BaMgRu₂O₈ (barium magnesium ruthenium oxide) (P3̄)
functional: r²SCAN
mean electron effective mass: 14.00 m_e

bixbyite scandium(III) oxide, Clᵢ diffusion, -1 charge state
functional: r²SCAN
remark: In r2SCAN a form with the displaced host atom further from the guest, or the host further rearranged, lies up to 0.6 eV below the lowest compact form; this method missed its lab check
migration barrier (in all three dimensions): 1.77 eV

Ga6AlAs4Sb3 (Cm), Se substituting for Sb (site 3 of 3), 1 in 9
functional: LDA
remark: doubtful: it includes the strain energy of another functional's geometry
substitution energy: -0.3 eV

C₆H₁₂O₁₂·2H₂O (P1̄)
functional: r²SCAN+rVV10 shifted to the HSE06 gap
refractive index at long wavelengths: 1.58
electronic permittivity: 2.50
refractive index at 589 nm: 1.59
birefringence at long wavelengths: 0.036
birefringence at 589 nm: 0.037
Abbe number: 91

Au-Ga-Bi compound Au₄Ga₃Bi₃ (P3m1), -0.5% biaxial strain in the (0001) plane
functional: r²SCAN
density of states within about 0.2 eV of the Fermi level: 0.398 states/eV per atom
energy relative to the unstrained cell: 0.340 meV/atom
mean in-plane stress, positive in tension: -0.467 GPa

La-Y-Cu compound LaY₂Cu₃ (P4/mmm)
functional: r²SCAN
absorption of a small sphere in water (400 to 700 nm): 25 μm²/μm³
absorption of a small sphere in water (700 to 1350 nm): 6.9 μm²/μm³

CaAl₂P₂ (calcium aluminum phosphide) (P6₃/mmc)
functional: phonons at Γ and the response to a field (r²SCAN+rVV10)
static permittivity, as AMSET was given it: 13.7
polar phonon's effective energy: 45 meV

La3MgAl2O9 (P-3m1)
functional: r²SCAN
Curie temperature: 106 K
mean field temperature: 136 K
Curie Weiss temperature: 136 K
magnon bandwidth: 649 meV

TeSO₅ (P1̄), (010) facet, terminated by half a plane of O, with half a plane of O, half a plane of O and O beneath, from the bulk band edges
functional: HSE
surface electron affinity: 4.3 eV

Ba₂YGaTe₅ (barium yttrium gallium telluride) (Cmc2₁)
functional: r²SCANh
computed band gap: 1.2 eV
expt.: band gap 1.08 eV (powder, diffuse reflectance)

CsLi₂(OH)₃ (P2₁/m)
functional: r²SCAN
bulk over shear modulus: 1.77
longitudinal sound speed: 3.87 km/s
transverse sound speed: 2.20 km/s
mean sound speed: 2.45 km/s
Debye temperature: 324 K
minimum lattice thermal conductivity: 0.91 W/(m K)

Sr-Rh-Pd-Bi compound Sr₂RhPd₃Bi₄ (P4̄m2)
functional: r²SCAN+rVV10
wavelength (dip in reflectance): 530 nm
reflectance (dip in reflectance): 34 %

Ca-Y-Zn compound CaY₂Zn₉ (R3̄m)
functional: r²SCAN
plasma frequency: 4.84 eV
rms Fermi velocity: 5.63 ×10⁵ m/s
resistivity times mean free path: 12.9 ×10⁻¹⁶ Ω m²
lowest plasma frequency: 4.44 eV
highest plasma frequency: 5.03 eV
resistivity times mean free path along best axis: 11.9 ×10⁻¹⁶ Ω m²

LaPtZnGe₂ (lanthanum platinum zinc germanide) (I4̄m2)
functional: r²SCAN
quadrupole coupling size (Zn): 6.09 MHz
highest NQR line (Zn): 1.83 MHz
field gradient Vzz (Ge): 6.77 ×10²¹ V/m²
quadrupole coupling size (Ge): 32.1 MHz
highest NQR line (Ge): 5.34 MHz

LuBiO₃ (lutetium bismuth oxide) (R3c)
functional: GGA-PBEsol
mean electronic relative permittivity: 5.716
long-wavelength refractive index (mean over directions): 2.391
birefringence (extraordinary less ordinary index): -0.047

Ba₂(O₂)(OH)₂ (C2/m)
functional: DD-r²SCANH with spin-orbit coupling
excess of the least direct gap over the band gap by DD-r2SCANH: 0.10 eV

GeTeSe glass (atomic ratio Ge:Te:Se = 30:28:42)
functional: r²SCAN+rVV10
remark: a learned potential made the glass; this method failed its lab check; its conductivities tend to be low
Allen-Feldman thermal conductivity at 300 K: 0.131 W/(m K)
thermal diffusivity at 300 K: 0.106 mm²/s

purple gold (AuAl₂)
functional: r²SCAN
lowest optical phonon at the zone centre (negative if imaginary): 230.3 cm⁻¹

CdMgSeTe (R3m)
functional: GGA-PBEsol
hole mass (harmonic mean over directions): 0.246 m_e
shear modulus (Hill average): 13.89 GPa
Young's modulus (Hill average): 37.60 GPa
elastic constant C11: 67.47 GPa
elastic constant C12: 34.40 GPa

Y₃BiO (yttrium bismuth oxide) (Pm3̄m)
functional: HSE12s
density of states within about 0.4 eV of the Fermi level: 0.872 states/eV per atom
highest zone-centre vibration of the computed cell: 331.9 cm⁻¹

AgGeSeS₂ (C2/m)
functional: r²SCAN+rVV10
net magnetic moment: 0.1 μB/atom

Rh2PtSn4 (R-3m)
functional: r²SCAN
electrons per atom (filled shells, Sn 5p): 2.4
band centre from the Fermi level (filled shells, Sn 5p): -3.53 eV

MgVF6 (C2/m), +1% biaxial strain in the (100) plane
functional: r²SCAN
computed band gap: 0.7 eV

Si₇Ge (I4̄2m)
functional: GGA-PBEsol
lowest optical phonon at the zone centre (negative if imaginary): 121.2 cm⁻¹
mean lattice thermal conductivity at 300 K: 48.91 W/(m K)
lattice thermal conductivity across the c axis at 300 K: 50.13 W/(m K)
lattice thermal conductivity along the c axis at 300 K: 46.48 W/(m K)
mean lattice thermal conductivity at 300 K with a single isotope of each element: 52.96 W/(m K)

Li₂EuGeS₄ (I4̄2m)
functional: r²SCAN
volume: 21 Å³/atom

NaYRuH6 (F-43m)
functional: PBEsol+DMFT
largest lasting moment of a d shell in the paramagnet: 0.000 μB
largest instantaneous moment of a d shell: 1.278 μB

BaUS₃ (barium uranium sulfide) (Imma)
functional: r²SCAN+rVV10
volume: 28 Å³/atom
expt.: BaUS3 (Pnma): volume 27.70 Å³/atom (100 K, diffraction)

Mg3NiRh2Zn3 (P-62m)
functional: r²SCAN
states at the Fermi level per eV per atom of its element (Ni 3d): 0.54
states at the Fermi level per eV per atom of its element (Rh 4d): 0.34
states at the Fermi level per eV per atom of its element (Zn 3d): 0.008

Co-Ni-Ir compound Co₃Ni₄Ir₂ (C2/m), 193Ir nuclear gamma resonance (NGR) spectrum
functional: r²SCAN
isomer shift against Ir metal (Ir): 0.82 mm/s

rhombohedral lanthanum aluminum oxide (R3̄c), +0.75% shear strain between [1-100] and [11-20]
functional: GGA-PBEsol
remark: without LO-TO splitting
highest zone-center phonon frequency: 752 cm-1

Ba₃SrNb₂O₉ (barium strontium niobium oxide) (P3̄m1)
functional: r²SCAN
electrons per atom (filled shells, Ba 5p): 5.9
band centre from the valence band top (filled shells, Ba 5p): -10.91 eV
electrons per atom (filled shells, Nb 4d): 2.6
band centre from the valence band top (filled shells, Nb 4d): -3.19 eV
electrons per atom (filled shells, O 2p): 5.1
band centre from the valence band top (filled shells, O 2p): -1.71 eV

cubic InAs(110)/perovskite SrBiO₃(101̄) interface
functional: r²SCAN+rVV10
work of separation: 1.57 J/m²
shortest distance across: 1.78 Å
interface dipole: 0.790 eV